At the r²SCAN level, MgRuIrSn [No. 216] (remark: metallic, and in good metals electrons carry most of the heat) shows an electronic thermal conductivity from the Wiedemann–Franz law at 300 K of 210 W/(m·K), a bulk modulus divided by modulus of rigidity of 1.79, a longitudinal acoustic velocity of 5.31 km/s, a shear-wave speed c_s of 3.00 km/s, a Debye sound velocity v_D of 3.34 km/s, a θ_Debye of 398 K and a minimum phonon thermal conductivity of 1.0 W/(m·K).
At the r²SCAN level, Pm(SeO3)F [P21/m] shows a DOS effective mass m_d* of the conduction band of 2.8 m0, an effective density of states in the conduction band at 300 K of 1.2e+20 cm⁻³, a spacing of the two lowest CBs of 0.72 eV, a hole effective mass of 2.2 m0, a valence band DOS mass of 3.6 m0 and a hole effective density of states (Nv) at 300 K of 1.7e+20 cm⁻³.
According to r²SCAN, BiInF4 [No. 141] has a m_h* (ab plane) of 4.3 m0 and an effective hole mass along the crystallographic c axis of 2.0 m0.
According to r²SCAN, tetragonal LaOF [No. 129] has an atomic volume of 16 Å³ per atom. In the lab, it shows a volume of 16.32 Å³/atom (diffraction).
According to HSE06 + spin-orbit coupling, CdP4 [No. 14] has a n_i at 600 K of 1.6e+15 cm⁻³ and a n_i at 900 K of 1e+17 cm⁻³.
According to r²SCAN+rVV10, tetragonal Ta2Se(001) on top of cubic Ta(100) has an ideal work of separation of 2.26 J/m², a shortest nearest-neighbour distance across the interface of 2.59 angstrom and a work function difference (Ta2Se minus Ta) of -0.307 eV.
At the HSE06 level, the (110) Mg6Sn2Ge surface [No. 71] (3 Mg termination above Sn2Ge, from the bulk band edges) shows a surface ionization potential of 3.3 eV.
According to r²SCAN, FeAs4 [No. 20] has a conduction-band Fröhlich electron–phonon coupling constant of 0.200, an electron polaron binding energy of 6.9 meV, an electron-polaron mass m_pol of 0.82 m0 and an effective longitudinal optical phonon frequency of 34 meV.